Gallium (Ga) has an atomic electron affinity of 29 kJ/mol. Germanium (Ge)'s atomic electron affinity is 119 kJ/mol. The measured atomic electron affinity of arsenic (As) is 78 kJ/mol. The atomic electron affinity of selenium (Se) is 195 kJ/mol. Bromine (Br)'s atomic electron affinity is 325 kJ/mol. Krypton (Kr) has no positive atomic electron affinity: its atomic anion is unbound.